Computed values

DFT (LDA) gives the (101) face of Ti$_{2}$Cr (I4/mmm, No. 139) (14.5 Å thin film) a work function of 3.46 eV.

HISS gives the (001) face of lapieite (CuNiSbS$_{3}$) (12.1 Å thin film) (remark: doubtful: it includes the strain energy of another functional's geometry) a surface energy of 0.22 J/m2.

r2SCAN+U gives CaCrO3 (C2/c) a largest spin moment within a sphere of 1.62 μB and a best other order less best altermagnet of -39 meV per magnetic atom. In experiments on CaCrO3 (orthorhombic GdFeO3-type perovskite, Pnma), the ordered moment is 1.38 μB (powder, for Cr, 1.8 K, zero-field muon spin rotation).

r2SCAN+rVV10 predicts that YPd$_{3}$Bi$_{3}$ (Cmcm, No. 63) has a density of 11.04 g/cm³, an energy above competing phases of 128 meV/atom, a cohesive energy of 4.12 eV/atom and a states at Fermi level of 0.46 per eV per atom.

r2SCAN+rVV10 predicts that CdIn$_{2}$Po$_{4}$ (I$\bar{4}$, No. 82) has an electrons per atom (filled shells, Cd 4d) of 10, a band centre from the valence band top (filled shells, Cd 4d) of -8.59 eV, an electrons per atom (filled shells, In 5s) of 1.2, a band centre from the valence band top (filled shells, In 5s) of -5.47 eV, an electrons per atom (filled shells, In 5p) of 1.7 and a band centre from the valence band top (filled shells, In 5p) of -3.88 eV.

DFT (LDA) predicts that NbVF6 (I4/mmm) (+1% uniaxial strain along [110]) has a density of states within about 0.4 eV of the Fermi level of 0.557 states/eV per atom and a largest spin moment on one atom of 2.221 μB.

DFT (PBEsol) predicts that B4P2AsSb (Pmm2) has a theoretical widest gap near the Fermi level of 0.576 eV and a theoretical gap between filled and empty levels of 0.576 eV.

mTASK gives In$_{5}$P$_{2}$Sb$_{3}$ (Imm2, No. 44) a theoretical smallest direct gap of 0.487 eV.

PBEsol + SOC gives Hf4GaGe (I422) an electron phonon coupling lambda of 0.34, a three lowest branches share of lambda of 23 %, a superconducting temperature of 0.00 K, a superconducting temperature anisotropic of 0.00 K, a Sommerfeld coefficient with phonon enhancement of 13 mJ/(K² mol of formula units) and a states of both spins at Fermi level of 0.67 per eV per atom.

r2SCAN + SOC predicts that electrons in SnGeO3 (R-3) has a Seebeck coefficient at 600 K (doping 1e+18 per cm³) of -699 μV/K, a Seebeck coefficient at 600 K (doping 1e+19 per cm³) of -501 μV/K, a Seebeck coefficient at 600 K (doping 1e+20 per cm³) of -303 μV/K and a Seebeck coefficient at 600 K (doping 1e+21 per cm³) of -111 μV/K.

r2SCAN+rVV10 predicts that Ia-3 Sc2O3(110) on P213 OsSi(110) has a work of separation of 2.02 J/m², a shortest distance across of 1.66 Å and an interface dipole of -2.94 eV.

DFT (PBEsol) gives AgHg$_{2}$BSe$_{4}$ (I$\bar{4}$, No. 82) (biaxially strained by -0.8% in the (001) plane) a lowest optical phonon at the zone centre (negative if imaginary) of 16.21 cm⁻¹.

r2SCAN with HSE06 band edges gives Mg on La's site in La2Ag2O2TeSe (P4mm) (site 1b at 0.5 0.5 0.6) a transition level above valence band (0/-1) of 0.03 eV and a transition level below conduction band (0/-1) of 2.02 eV.

DFT (r2SCAN) predicts that sodium hexafluoroarsenate (NaAsF$_{6}$) (Fm$\bar{3}$m, No. 225) has a shear modulus of 10.6 GPa, a Young's modulus of 28.0 GPa, a Poisson ratio of 0.32, a density of 2.74 g/cm³, a hydrostatic bulk modulus of 25.8 GPa and a universal anisotropy index of 6.5.

r2SCAN with hybrid band edges predicts that 4H-SiC covered by Hf$_{0.9}$Ca$_{0.1}$O$_{1.16}$N$_{0.5}$ (remark: a learned potential made the glass; this method failed a lab check: barrier for electrons) has an electron barrier of -0.058 eV.

r2SCAN + SOC predicts that PtTeCl$_{2}$ (P2$_{1}$/m, No. 11) has a valence spin splitting of 0.00 meV, a valence spin splitting coefficient α of 0.00 eV Å, a conduction spin splitting of 0.00 meV and a conduction spin splitting coefficient α of 0.00 eV Å.